First-principles data

Q: What does GW (G₀W₀@r2SCAN) give for SrCuSeF (space group P4/nmm) (same cell size and shape as SrCuSF)?
A: The computed smallest direct gap is 2.881 eV.
In experiments on SrCuSeF (P4/nmm), the optical gap is 2.8 eV (at an unstated temperature, by optical transmission, on a film).

Q: What does DFT-PBEsol give for Ga₄Al₂P₃As₃ (space group P4̄m2)?
A: The computed smallest direct gap is 1.265 eV.

Task: estimate the DFT-HSE06 result for AlB₅P₅As (space group Pm).
Answer: computed smallest direct gap 0.730 eV

Q: What does GW (G₀W₀@PBE) give for CaMg₂Hg₃O₆ (space group C2/m)?
A: The computed smallest direct gap is 3.545 eV.